Computed values

formula  symmetry  case  experiment  theory  remark  result
Y2CuGe2O8  Cm  -  -  r2SCAN+U  -  E_hull 3 meV per atom; D_calc 5.53 g/cc
MnIrO4  Pmc21  -  -  PBEsol+DMFT  -  largest screened d-shell local moment in the paramagnetic phase 3.060 μ_B; max. d-shell μ_inst 3.253 μ_B
Li4HgCl6  Cm  -  -  r2SCAN+rVV10  -  formation enthalpy -1.7 eV atom⁻¹
SnI2  C2/m  2D sheet, 2 layers thick  SnI2 (C2/m): surface ionisation energy = 5.64 eV (film, UPS)  LDA  -  surface IP 6.1 eV
C5N4  R3c  2 GPa  -  HSE06+BSE  -  binding energy of the lowest Q = 0 exciton 2.188 eV; E_opt (first bright exciton) 5.850 eV; RI at 589 nm (incl. excitons) 1.730
Ti2Se9  P-1  -  -  r2SCAN+rVV10  -  electron density-of-states effective mass 2.5 mₑ; NC (300 K) 1e+20 cm⁻³; energy separation between the two lowest conduction bands 0.38 eV; effective mass of a hole (m*h) 1.9 mₑ; mh* (DOS) 3.5 mₑ; valence-band effective DOS at 300 K 1.6e+20 cm⁻³
PdTi6N4  Cmcm  -  -  r²SCAN  -  intensity reflection coefficient at 450 nm 50 %; intensity reflection coefficient at 550 nm 53 %; intensity reflection coefficient at 633 nm 57 %; intensity reflection coefficient at 650 nm 57 %
Ca4Mg3  R-3  -  -  r²SCAN  -  EFG Vzz (Mg) -0.44 ×10²¹ V/m²; electric field gradient asymmetry η at the magnesium nucleus 0.59; magnitude of the Mg quadrupole coupling constant 2.11 MHz; highest ν_NQR(Mg) 0.597 MHz
Sc2Ir5SnB2  P4/mbm  -  -  r²SCAN  -  calculated band gap 0.0 eV
Lu2Fe12P7  P-6  -  -  r²SCAN  -  DOS at EF 0.52 per eV per atom
orthorhombic perovskite BaTiO3  -  F_{O} center, Wyckoff position 4e at (0.5, 0.24, 0.27)  -  HSE06  further charges may be stable; By its imaginary polar vibration the perfect crystal would distort at 0 K, and these numbers are for the undistorted form  donor level (+/0) above Ev 3.29 eV; donor level (+/0) below Ec 0.63 eV
Sr3CoN3  P63/m  -  -  r2SCAN shifted to the HSE06 gap  -  calculated absorption onset energy minus bandgap 0.05 eV; lowest photon energy with direct absorption coefficient α_dir ≥ 10 μm⁻¹ 1.71 eV; coefficient of direct absorption for 589 nm light 24 per μm; ideal solar cell efficiency for a 0.5 μm thick absorber with direct absorption only 32.0 %
Zr6ZnP2  P-62m  -  -  PET-OMat-S (machine-learned potential)  without LO-TO splitting  highest optical phonon frequency at Γ 286 1/cm
Sc2RuP  Amm2  -  -  r²SCAN  -  absorption cross section per particle volume (C_abs/V) for a small sphere immersed in water, 400 to 700 nm 15 μm²/μm³; absorption cross section per particle volume (C_abs/V) for a small sphere immersed in water, 700 to 1350 nm 4.3 μm²/μm³
TiMn3Pt12  P4/mmm  -  -  r²SCAN  -  formation enthalpy -0.6 eV atom⁻¹
BaWTeO5F2  P21/c  S_{F} center, 4e position (0.0, 0.67, 0.97), grown under conditions most conducive to this defect  -  r2SCAN with HSE06 band edges  further charges may be stable  midgap formation energy 3.64 eV
SrCa2  P4/nmm  -  -  r²SCAN  -  CIE L* 89; a* coordinate in CIELAB color space -5; b* (CIELAB color) 8; CIELAB chroma 9
Ru4S3OCl4  P3m1  -  -  PBEsol  -  magnetic moment 0.0 μ_B/atom
Rb2Hg(HF2)F4  C2/m  -  -  HSE06  -  calculated direct gap Eg^dir 2.40 eV; calculated fundamental gap including spin–orbit effects 2.34 eV
rock-salt BaO  Fm-3m  -  formation enthalpy = -133.4 kcal/mol (rock-salt, 298 K)  rVV10  -  formation enthalpy -2.8 eV atom⁻¹
ZrPd2Cu  Pmmn  -  -  r²SCAN  -  CIE L* 77; a* coordinate in CIELAB color space 1; b* (CIELAB color) 0.00; CIELAB chroma 1
LuVO3 perovskite  -  (1 0 0) slab, film thickness 11.1 Å  -  vdW-DF2  -  calculated band gap 0.0 eV
SrMgAg4Zn2  R-3m  -  -  r²SCAN  -  EFG Vzz (Sr) -2.64 ×10²¹ V/m²; electric field gradient asymmetry η at the strontium nucleus 0.00; magnitude of the Sr quadrupole coupling constant 19.5 MHz; highest ν_NQR(Sr) 3.25 MHz; EFG Vzz (Mg) 0.01 ×10²¹ V/m²; EFG Vzz (Zn) 3.87 ×10²¹ V/m²
Ca4DyO(BO3)3  Cm  at T = 300 K  -  r²SCAN  -  lattice thermal conductivity along the a axis 1.4 W/(m K)
Na3Nd2PmTe6  C2/m  -  -  r2SCAN+rVV10 shifted to the HSE06 gap  4f levels left out  calculated absorption onset energy minus bandgap 0.97 eV; lowest photon energy with direct absorption coefficient α_dir ≥ 10 μm⁻¹ 2.74 eV; coefficient of direct absorption for 589 nm light 0.00 per μm; ideal solar cell efficiency for a 0.5 μm thick absorber with direct absorption only 5.5 %
Hg2Cd3TeS4  I-4m2  -  -  r2SCAN+rVV10  -  volume per atom 27 Å³/atom
LaTi2Ir2  I4/mmm  -  -  r²SCAN  -  second-order elastic constant C11 190 GPa; second-order elastic constant C12 125 GPa; second-order elastic constant C13 117 GPa; second-order elastic constant C33 184 GPa; second-order elastic constant C44 26.0 GPa; second-order elastic constant C66 41.4 GPa
C10H20CaN2O8S2  P-1  -  volume = 9.52 Å³/atom (293 K, diffraction)  r2SCAN+rVV10  -  volume per atom 9 Å³/atom
YOH  R-3m  -  -  HSE06  -  volume per atom 13 Å³/atom
SrBiBS4  C2/m  -  -  r2SCAN shifted to the HSE06 gap+SOC  -  calculated absorption onset energy minus bandgap 0.31 eV; lowest photon energy with direct absorption coefficient α_dir ≥ 10 μm⁻¹ 2.73 eV; coefficient of direct absorption for 589 nm light 0.00 per μm; ideal solar cell efficiency for a 0.5 μm thick absorber with direct absorption only 12.7 %
CdS  P63mc  S vacancy, site 2a at 0 0 0.19  -  r2SCAN+rVV10 with HSE06 band edges  -  transition level (2+/0) above Ev 1.07 eV; transition level (2+/0) below Ec 1.12 eV
Nb12Ga3Sn  Pmmm  -  -  r²SCAN  -  intensity reflection coefficient at 450 nm 54 %; intensity reflection coefficient at 550 nm 58 %; intensity reflection coefficient at 633 nm 59 %; intensity reflection coefficient at 650 nm 58 %